First-principles data

- Ba3Ag3In8 (C2/m, #12): DFT-r2SCAN mean Bader charge on barium atoms 1.18 e, mean Bader charge on silver atoms -0.59 e, mean Bader charge on indium atoms -0.22 e
- MgGeN2 (R-3m), -1% uniaxial strain along [11-20]: DFT-PBEsol lowest Γ-point phonon frequency excluding acoustic modes (imaginary reported as negative) 210.2 1/cm, κL (⊥ c, 300 K) 21.22 W/(m·K), directionally averaged lattice thermal conductivity at 300 K without isotope scattering 20.47 W/(m·K)
- LaCu4Al (Cmmm, #65): SevenNet-0 (machine-learned potential) V/N 16 Å3/atom
- YPd7Cu5 (Imm2): DFT-r2SCAN bulk elastic modulus 160 GPa
- Rb2IBr (R-3m, #166): r²SCAN+rVV10 shifted to the HSE06 gap refractive index n (λ → ∞) 1.66, high-frequency dielectric constant 2.75, index of refraction n for 589 nm light 1.69, long-wavelength birefringence 0.003, refractive-index anisotropy at 589 nm 0.003, Abbe's number 31
- Ti3Ni4Ge2Si2 (Immm): DFT-r2SCAN total solar absorptance of an opaque surface 46 %, luminous transmittance of a 10 nm thick film 22 %, hyperbolic window width 0.00 eV, average interband ε₂ between 800 and 2500 nm 34
- Sr2Pd6GaP (R-3m): DFT-r2SCAN average Bader volume per Sr atom 19.9 Å³, average Bader volume per Pd atom 22.3 Å³, average Bader volume per Ga atom 15.1 Å³, average Bader volume per P atom 14.8 Å³
- Hg2Sb12Se7Te14 (R3), far pair: optB88-vdW (remark: doubtful: it includes the strain energy of another functional's geometry) pair binding energy (negative = bound) 0.005 eV
- xenotime YPO4 (I41/amd, #141), (101) surface, Y-terminated, with 2 O beneath, from the bulk band edges: DFT-HSE06 surface ionization energy 6.3 eV
- film of TiP2S6 (110) on Ag2GeS3 (100): r²SCAN+rVV10 with HSE06 band edges Ev(TiP2S6) - Ev(Ag2GeS3) -0.99 eV, Ec(TiP2S6) - Ec(Ag2GeS3) -0.28 eV
- CdCr2SeS3 (Imm2, #44): DFT-r2SCAN energy above hull (E_hull) 8 meV per atom, cohesive energy Ec 3.74 eV per atom, density 4.61 g/cc
- GaAlBP3 (Imm2, #44), fixed InAlBP3 cell: DFT-HSE06 calculated min. direct gap 1.851 eV
- Mg2HgZnS4 (I-42m): G0W0 with spin-orbit coupling calculated bandgap 3.3 eV
- Ta3Fe (Pm-3n, #223): DFT-r2SCAN bulk elastic modulus 229 GPa
- RhIr3 (Pm-3m): DFT-r2SCAN Rh 4d PDOS per atom integrated over occupied states 8.1, occupied Rh 4d band centre relative to EF -3.59 eV, Ir 5d PDOS per atom integrated over occupied states 7.8, occupied Ir 5d band centre relative to EF -3.85 eV
- white tin (Sn), ε_[100] = -3.6%, uniaxial: PET-OMat-S (machine-learned potential) V/N 28 Å3/atom [lab value: unstrained Sn (I41/amd): volume 27.06 Å³/atom (298 K, diffraction)]
- CuIn5Se8 (P-42m, #111): r²SCAN and r²SCAN+rVV10 static dielectric constant 12
- KHf2N3 (P-3m1): mBEEF conduction-band effective mass 0.58 m_0
- film of cadmium silicon arsenide (110) on AlGaAs2 (112) [zincblende (110)], coincidence cell 3: DFT-HSE06 (remark: not checked against measurements) Ev(CdSiAs2) - Ev(AlGaAs2) 0.08 eV, Ec(CdSiAs2) - Ec(AlGaAs2) -0.22 eV
- MnZr(BO3)2 (R-3), temperature: 300: r²SCAN+U relative weight of four-phonon processes in the scattering of heat-conducting phonons at 300 K (r2SCAN+U Boltzmann transport) 5.0 %, Λ50 (r2SCAN+U phonon BTE, 300 K) 23.1 nm
- RbKS (P4/nmm, #129): DFT (LDA) (remark: doubtful: it includes the strain energy of another functional's geometry) E_f -1.1 eV per atom
- Ag2SiSe3 (Cc, #9): r²SCAN+rVV10 and r²SCAN C11 45.2 GPa, C12 24.1 GPa, C13 21.4 GPa, C22 94.9 GPa, C23 46.4 GPa, C33 84.9 GPa
- Na2BeSiSe4 (I-4, #82): DFT-r2SCAN nearest-neighbour Be–Se distance 2.24 Å, nearest-neighbour Si–Se distance 2.28 Å, nearest-neighbour Na–Se distance 2.87 Å
- TlSrCeCl6 (P-31c, #163): r²SCAN+U Ce-projected spin moment magnitude from a calculation with spin-orbit coupling 0.98 μ_B, total spin magnetic moment with spin-orbit coupling 0.99 μB per formula unit